DFT results

compound; symmetry; system; theory; result; measured
TaRe2; P-3m1, trigonal; -; PET-OMat-S (machine-learned potential); volume 16.0 Å³/atom; -
WZ gallium monoarsenide; -; -; r²SCAN+rVV10; "m*_DOS,e 0.09 m0; electron effective mass in the lightest direction 0.08 m0; m*_e along the heaviest axis 0.12 m0; energy separation to the next conduction band at the CBM 0.06 eV; density of states effective mass of holes m_dh 0.86 m0; minimum eigenvalue of the hole effective-mass tensor 0.46 m0"; "GaAs (F-43m): electron mass = 0.067 m_e (bulk); GaAs (zincblende, F-43m): hole mass = 0.45 m_e"
W2Si; I4/mcm, tetragonal; -; PBEsol with the coupling to phonons; Sommerfeld coefficient 6.00 mJ/(mol K²); -
Ca2IrGaC6; P-6m2, hexagonal; -; r²SCAN; energy above the lowest-energy combination of other phases -28 meV/atom; -
BST 50/50; Cm, monoclinic; -; r²SCAN; formation energy -3.43 eV atom⁻¹; -
Mo2SSe3; P2/m; -; HSE06@PBE; calculated electronic band gap 1.24 eV; -
lanthanum aluminium oxide; P-6m2, hexagonal; -; GGA-PBEsol; volume 16.3 Å³/atom; LaAlO3 (Pm-3m): volume = 11.08 Å³/atom (diffraction)
LiNbMoO6; P21; -; r²SCANh; volume 11.6 Å³/atom; -
Cs5I4Br; R-3m; -; r²SCAN+rVV10; "density ρ 4.60 g/cm3; energy above the lowest-energy combination of other phases 9 meV/atom; cohesive energy of the solid 2.96 eV atom⁻¹"; -
wurtzite BeO; P63mc; at 10 GPa; DFT-LDA; volume 6.4 Å³/atom; BeO (P63mc) at ambient pressure: volume = 6.90 Å³/atom (diffraction)
hcp metallic silver; -; -; SCC-DFTB (tight binding); frequency of the lowest Γ-point optical mode (negative values denote imaginary frequencies) 39.53 cm^-1; -
caesium tin iodide; Pnma, orthorhombic; -; r²SCAN+rVV10; first-stage gravimetric iodine release capacity 40.1 %; -